Formula, Space group, Case, Method, Remark, Result, expt.
AlV2O4, I41md, -, r2SCAN+U, -, maximum altermagnetic splitting ΔE_max 0.33 eV; avg. altermagnetic splitting ΔE_avg 0.054 eV, -
LiMn2NS, P4/mmm, -, r2SCAN, -, current spin polarization along the optimal direction 0.0 %; maximum altermagnetic splitting ΔE_max 0.00 eV; avg. altermagnetic splitting ΔE_avg 0.000 eV; altermagnetic (AM) stabilisation energy ΔE = min(E_non-AM) − min(E_AM) -62.2 meV per magnetic atom, -
Gd2MnTiO6, P21/c, -, PBE, -, mass per unit volume 7.04 g/cm³; energy above the convex hull of competing phases 46 meV/atom; cohesion energy 6.48 eV per atom, -
Hf2CN, R3m, -, r2SCAN, -, ab-plane ρ × λ 17.06 10⁻¹⁶ Ω m²; ρλ along the c-axis 15.22 10⁻¹⁶ Ω m², -
Ga2AlNAs2, I-4m2, "+2% biaxial strain in the (001) plane, other dimensions held", PET-OMAD-S+D3(BJ) (machine-learned potential), -, total energy per atom referenced to zero strain 8.979 meV/atom; avg. in-plane stress (+ = tension) 3.909 GPa, -
ZnGeN2, Pmc21, -, r2SCAN, -, electronic part of the relative permittivity at the r²SCAN level 5.55, -
B1 YSe, -, "-3% biaxial strain in the (001) plane, other dimensions held", PBEsol, -, nearest-neighbor distance averaged over all atoms 2.757 Å; shortest Y–neighbor distance in the first coordination shell 2.757 Å; d_max from Y to its first coordination shell 2.842 Å, -
K2NiF4-type Ba2SnO4, -, -, r2SCAN, -, calculated bandgap energy 3.49 eV, -
FePO4, Fddd, -, r2SCAN, -, largest local moment 3.76 Bohr magnetons; magnetization 0.00 T; energy by which FM order is favored over the best competing order -43 meV per magnetic atom, "FePO4 (Pnma): ordered moment = 4.15 μB (for Fe, at 2 K, by neutron diffraction, on a powder)"
TaSiC2, P3m1, -, PET-MAD-S 1.6 (machine-learned potential), -, cell volume per atom 12.3 Å3/atom, -
TaMoCO, P3m1, -, PBEsol, -, density of states N(E) averaged over approximately E_F ± 0.2 eV 0.517 states/eV per atom; average Fermi velocity 3.824 10⁵ m/s; G_Hill 102.2 GPa; polycrystalline Young's modulus (Hill) 272.4 GPa; c11 442.3 GPa; c12 244.5 GPa, -
Be(N3)Cl, P2/c, -, r2SCAN+rVV10, without LO-TO splitting, highest-frequency Γ mode without LO–TO splitting 2423 cm-1, -
Cs2Nb3Tc3S6, Pm, -, r2SCAN+rVV10, -, bulk modulus 38 GPa, -
rock-salt TaC, -, -, PBEsol, -, unit-cell parameter a 4.440 Å; mass per unit volume 14.65 g/cm³; nearest-neighbor distance averaged over all atoms 2.220 Å; shortest Ta–neighbor distance in the first coordination shell 2.220 Å; d_max from Ta to its first coordination shell 2.220 Å, "a = 4.453 Å (B1 (NaCl type)), density = 14.53 g/cm³ (NaCl type, theoretical (from lattice))"
NaTlSe, P4/nmm, -, r2SCAN, without LO-TO splitting, highest-frequency Γ mode without LO–TO splitting 193 cm-1, -
MnFePtNi5, Immm, -1% uniaxial strain along [001], PBEsol, -, d_max from Ni to its first coordination shell 2.542 Å; mean transverse strain ε_trans 0.367 %, -
hexagonal GeSb4Te7, P-3m1, "Ti substituting for Sb (site 1 of 2), 8.33% Ti", HSEsol, -, net spin magnetization integrated over the cell 1 Bohr magnetons; largest local spin magnetic moment μ_spin 0.947 Bohr magnetons, -
CuAl2, Cmcm, -, LDA, -, cell volume per atom 13.8 Å3/atom, CuAl2 (I4/mcm): volume = 14.96 Å³/atom (diffraction)
FeIr3, Cmmm, -, r2SCAN with spin-orbit coupling in second variation, -, orbital moment m_L of the most magnetic atom calculated with r²SCAN 0.061 Bohr magnetons, -
Th2GeON, I-4m2, -, r2SCAN, -, cell volume per atom 20.5 Å3/atom, -
half-Heusler LaPtBi, -, -, HSE06, -, calculated bandgap energy 0.00 eV, -
Li4SiSe4, I-42m, -, r2SCAN, -, mass per unit volume 3.03 g/cm³; energy above the convex hull of competing phases 61 meV/atom; cohesion energy 3.46 eV per atom, -
Ba3Zn2As4, C2/m, -, r2SCAN, -, cell volume per atom 28.1 Å3/atom, "volume = 28.08 Å³/atom (296 K, diffraction)"
Li2Si, R-3m, -, PBE, -, calculated bandgap energy 0.00 eV, -
ReSbO6, R-3, -, r2SCAN, -, cell volume per atom 12.2 Å3/atom, -
LiMnH3, Pm-3m, -, r2SCAN, -, largest local moment 2.80 Bohr magnetons; magnetization 1.01 T; magnitude of the spin polarisation P at the Fermi energy 51 %; energy by which FM order is favored over the best competing order 69.6 meV per magnetic atom, -
H2CdO2, P-3m1, -, LDA, -, electron effective mass m* 0.31 m₀, -
Ca2N, R-3m, at 1 GPa, PBEsol, -, ΔV/V -2.749 %, -
ZrV2H4, I41/a, -, PBE, -, mass per unit volume 5.58 g/cm³; energy above the convex hull of competing phases 18 meV/atom; cohesion energy 4.05 eV per atom; N(E_F) 0.55 per eV per atom, -
Zr2InC MAX phase, -, -, r2SCAN, -, net magnetic moment μ 0.00 μ_B/atom, -
K2MnAuAs, P4/nmm, -, r2SCAN+rVV10, -, cell volume per atom 26.2 Å3/atom, -
CsCl-type TiOs, -, on the lattice of TiMo, PBEsol, -, electron-phonon coupling constant λ 0.096; electron MFP at 300 K 49.67 nm, -